rutile IrO2(100)/tetragonal Ta2Ni(110) interface / r2SCAN+rVV10 / work of separation W_sep: 6.25 J m-2 / shortest distance across the interface: 1.90 Å / work function of IrO2 minus that of Ta2Ni: 2.26 eV
Hf3Zr2In2 (space group #12) / r²SCAN / 450 nm reflectance: 50 % / 550 nm reflectance: 52 % / 633 nm reflectance: 56 % / 650 nm reflectance: 56 %
Rh4ZnB3 (space group Pmmm) / r²SCAN / color coordinate L*: 73 / CIE 1976 a* coordinate: 1 / CIE b*: 4 / CIELAB chroma C*: 4
Rb6OsF12 (space group #148) / r²SCAN / local magnetic moment on Os: 1.42 Bohr magnetons
Sr3Ga3SbSi2O14 (space group #150), Ga vacancy / r2SCAN with HSE06 band edges / number of singly occupied orbitals in the +3 charge state: 0.00 / number of singly occupied orbitals in the +2 charge state: 1 / number of singly occupied orbitals in the +1 charge state: 2 / number of singly occupied orbitals in the -2 charge state: 1 / number of singly occupied orbitals in the -3 charge state: 0.00
Sb3TeSe6 (space group #11) / r2SCAN+rVV10 / first-neighbor distance r(Te–Se): 2.57 Å / first-neighbor distance r(Sb–Se): 2.59 Å
Pd2AsTe (space group #187) / r²SCAN / 450 nm reflectance: 62 % / 550 nm reflectance: 69 % / 633 nm reflectance: 71 % / 650 nm reflectance: 72 %
CsSi2P3 (space group C2/c) / r²SCAN / Bader volume averaged over Cs sites: 35.8 Å³ / Bader volume averaged over Si sites: 9.1 Å³ / Bader volume averaged over P sites: 31.2 Å³
PtSe2O5 (space group #15) / r2SCAN+rVV10 and r2SCAN / wavenumber of the most intense infrared band: 697 cm-1 / maximum IR mode intensity: 1323 km/mol / total IR intensity: 3289 km/mol / wavenumber of the highest-lying longitudinal polar phonon: 817 cm-1
Se2S (space group #4) / r2SCAN+rVV10 and r2SCAN / frequency of the most intense Raman mode: 328 cm-1 / area fraction of the most intense Raman line in per cent: 24 / absolute Raman efficiency of the dominant peak: 5400 ×10⁻⁹ per cm per sr / Raman efficiency (total): 23000 ×10⁻⁹ per cm per sr / mean ε∞: 7.60
Fr2RaI4 (space group #12) / r2SCAN+rVV10 / mean atomic volume: 53.2 A^3/atom
monoclinic HfO2, S–Lu defect pair (S_O–Lu_Hf) / PBE0 (remark: the host may rearrange around Lu_Hf–S_O(+5); Lu_Hf–S_O(+5) may not be converged; a level of Lu_Hf–S_O may be missing) / E(5+/3+) - E_VBM: 1.67 eV
Ca4Au3Ga (space group #25) / r²SCAN / shear modulus μ: 18.0 GPa / Young's modulus: 47.9 GPa / negative ratio of transverse to axial strain: 0.33 / density: 6.72 g/cm^3 / bulk modulus: 46.2 GPa / universal anisotropy index (5G_V/GR + KV/KR − 6): 1.2
Ba2SnTeSe5 (space group #36) / r2SCAN+rVV10 / plasma frequency ωp: 2.78 eV / Fermi velocity vF (rms): 8.72 ×10⁵ m/s / ρ0λ product: 56.2 ×10⁻¹⁶ Ω m² / minimum plasma frequency: 0.26 eV / maximum plasma frequency: 4.79 eV / ρ × λ (best axis): 19.0 ×10⁻¹⁶ Ω m²
RbNiCl3 (space group P63/mmc) / HSE06 / electronic dielectric constant: 2.90 / refraction index: 1.70 / birefringence magnitude: 0.090 / sub-gap reflectivity R: 0.067 / electronic polarizability volume: 11.6 Å³ per formula unit [lab value: refractive index 1.693 (at 589 nm, in the basal plane, grain immersion in white light)]
C19H20O4 (space group #1) / r2SCAN+rVV10 / ∂Eg/∂p: -145 meV/GPa / computed volume deformation potential of the band gap aV: 1.88 eV / computed dE_g^dir/d ln V: 1.82 eV / bulk modulus: 12.9 GPa
PbTi4(PO4)6 (space group R-3) / r²SCAN / hull distance: 0.0 meV atom⁻¹ / cohesive energy of the solid: 5.86 eV per atom / density: 3.52 g/cm^3 / formation energy E_f calculated with spin–orbit coupling (SOC): -2.706 eV per atom
Fe3Co4 (space group #166) / r²SCAN / real permittivity ε′ at 633 nm: 0.68 / ε2 at 633 nm: 15
Sr2Ag2Ge (space group #15), (100) facet, 9.8 Å thick layer / PBEsol / electronic DOS in a window of about ±0.2 eV centered on the Fermi energy: 0.480 states/eV per atom
Ag3Zn4Ga (space group #187) / r²SCAN / ΔEf: 0.00 eV per atom
ZnMnP2O7 (space group #2) / r2SCAN+U / ΔEf: -2.36 eV per atom
CsLiMgS2 (space group #119) / r²SCAN / shear modulus μ: 19 GPa / Young's modulus: 46 GPa
ScCu3Al2 (space group P63/mmc) / r²SCAN / shear modulus μ: 68.5 GPa / Young's modulus: 172 GPa / negative ratio of transverse to axial strain: 0.26 / density: 5.53 g/cm^3 / bulk modulus: 117 GPa / universal anisotropy index (5G_V/GR + KV/KR − 6): 0.08
Y6SnSe3S2 (space group #12) / r²SCAN (remark: metallic, and in good metals electrons carry most of the heat) / K/G: 1.70 / longitudinal wave speed cL: 5.04 km s⁻¹ / shear-wave speed cs: 2.90 km s⁻¹ / average elastic wave velocity vm: 3.22 km s⁻¹ / Debye temperature (ΘD): 331 K / amorphous limit of the lattice thermal conductivity: 0.72 W m⁻¹ K⁻¹